Calculated properties

r2SCAN run on monoclinic Nb2S in #12 finished: elastic shear modulus = 62 GPa, E-modulus = 161 GPa
r2SCAN run on monoclinic ScRuGa2 in #11, Mössbauer signal from 99Ru nuclei finished: chemical isomer shift of Ru relative to ruthenium metal = -0.33 mm/s, signed quadrupole coupling constant (QCC) of Ru = -0.35 mm/s, electric field gradient (EFG) Vzz at ruthenium nuclei = -4.58 ×10²¹ V/m², asymmetry parameter η of the Ru EFG tensor = 0.12
r2SCAN+SOC run on wurtzite InSb, hole transport (remark: The undoped crystal's own electrons and holes change the coefficient by 10 μV/K or more up to 10¹⁹ per cm³ at 300 K, up to 10¹⁹ at 600 K and up to 10¹⁹ at 900 K, and the second set's often at heavier doping and lower temperature too. Those values, of which some even have their sign reversed, hang on the gap, and on giving electrons and holes the same relaxation time. r2SCAN can close a real gap. HSE06 gives these bands a gap of 0.12 eV) finished: peak relaxation-time-normalized power factor at 300 K = 3.0 ×10¹⁰ W/(m K² s), peak relaxation-time-normalized power factor at 600 K = 9.4 ×10¹⁰ W/(m K² s), peak relaxation-time-normalized power factor at 900 K = 18 ×10¹⁰ W/(m K² s)
r2SCAN+rVV10 run on CsCl-type MnNi finished: magnetic moment per atom = 0.00 μB/atom
r2SCAN-L run on ReFeAl in I4mm, on the lattice of MnFeAl finished: density of electronic states g(E) within roughly 0.2 eV on either side of the Fermi level = 0.677 states/eV per atom, average Fermi velocity = 2.291 10⁵ m/s
PET-OMat-S (machine-learned potential) run on trigonal PdNiIn2 in #156 finished: lowest zone-center optical phonon frequency (negative if imaginary) = 48.93 cm⁻¹
HSE06 run on amorphous Si2N2O, Ti on Si's site, mean over sites (remark: this method failed its lab check in oxides; a learned potential made the glass; the carrier often lies away from the defect) finished: (0/+) thermodynamic transition level above the valence band edge = 0.45 eV, (0/+) thermodynamic transition level below the conduction band edge = 4.24 eV
r2SCAN run on tetragonal YRh2GeSi in #107 finished: Tc using a Morel–Anderson pseudopotential μ* of 0.10 = 0.60 K, Tc using a Morel–Anderson pseudopotential μ* of 0.16 = 0.00 K
HLE17 run on rhombohedral AuRhO2 in #166 finished: harmonic mean of the directional hole effective masses = 2.493 mₑ
TASK run on rhombohedral AuCoS2 in #166 finished: theoretical bandgap = 0.60 eV
r2SCAN run on tetragonal LaIrGe3 in #107, (101) surface plane, La termination above Ge finished: work function = 2.26 eV
r2SCAN+U run on tetragonal Mn3V2O8 in #82 finished: E_hull = 14 meV/atom, density ρ = 4.10 g/cc
r2SCAN+rVV10 run on AlNb4Te4Se4 in F-43m, (311) surface, ending in Nb over Se, Se (out of TeSe2) and Nb and, on the other side, ending in TeSe (out of TeSe2) over Al finished: mean surface excess energy per unit area = 0.61 J m⁻², mean direction-averaged surface stress (tensile positive) = 0.5 N/m
PBEsol run on monoclinic CuBSSe in #9, +0.8% biaxial strain parallel to (100) finished: onset energy of strong light absorption (abs. coeff. 10/μm) = 2.618 eV, reflectivity at 589 nm = 32.17 %, refractive index at a wavelength of 589 nm = 3.620, extinction coefficient k at 589 nm = 0.041, refractive index at a wavelength of 193 nm = 2.623, extinction coefficient k at 193 nm = 1.839
r2SCAN run on La2Pd2Ag3 in C2/m finished: Pd–Pd nearest-neighbor distance = 2.73 Å, nearest-neighbour bond length d(Pd–Ag) = 2.80 Å, nearest-neighbour bond length d(La–Pd) = 2.86 Å
r2SCAN with HSE06 band edges run on Mo3Ni deposited on amorphous SiO2 (remark: a learned potential made the glass; doubtful) finished: Schottky barrier height for holes = 5.072 eV
r2SCAN+D3(BJ) run on monoclinic Bi4SeSTe4 in #6 finished: formation energy from the elements = -0.30 eV atom⁻¹
r2SCAN run on trigonal ZnS in #156, neutral missing Zn atom, 1a site (0, 0, 0.25), Zn-rich conditions finished: energy of formation = 4.66 eV
vdW-DF-cx run on orthorhombic Os2Si3 in #60 finished: cell length a = 11.170 Å, unit-cell parameter b = 8.988 Å, c lattice constant = 5.594 Å; vs experimental value: a = 11.094, b = 8.927, c = 5.551 Å (diffraction, on the paper's own axes)
DD-RSH-CAM run on triclinic La4Zr3O12 in #1, Zr self-interstitial finished: (0/+) thermodynamic transition level above the valence band edge = 5.51 eV, (0/+) thermodynamic transition level below the conduction band edge = 1.06 eV, (-/0) thermodynamic transition level above the valence band edge = 5.68 eV, (-/0) thermodynamic transition level below the conduction band edge = 0.89 eV, (2-/-) thermodynamic transition level above the valence band edge = 5.71 eV, (2-/-) thermodynamic transition level below the conduction band edge = 0.85 eV
HSE06+SOC run on plumboselite (Pb3O2(SeO3)) in Cmc21, holes finished: peak relaxation-time-normalized power factor at 300 K = 8.6 ×10¹⁰ W/(m K² s), peak relaxation-time-normalized power factor at 600 K = 19 ×10¹⁰ W/(m K² s), peak relaxation-time-normalized power factor at 900 K = 25 ×10¹⁰ W/(m K² s)
r2SCAN with HSE06's shift run on amorphous silicon aluminum boron oxide (Al/(Si+Al+B) = 0.15, B/(Si+Al+B) = 0.14) (remark: a learned potential made the glass) finished: theoretical Tauc band gap = 7.149 eV, refractive index (633 nm) = 1.466
r2SCAN+rVV10 run on rhombohedral PtSeS in #166 finished: in-plane electron effective mass m*ab = 0.33 mₑ, conduction-band effective mass along c = 0.34 mₑ
r2SCAN run on Ir2CoPt in P4mm, spins parallel finished: density of electronic states g(E) within roughly 0.4 eV on either side of the Fermi level = 1.012 states/eV per atom, spin polarization near EF = -17.64 %, highest spin magnetic moment among all atomic sites = 2.028 Bohr magnetons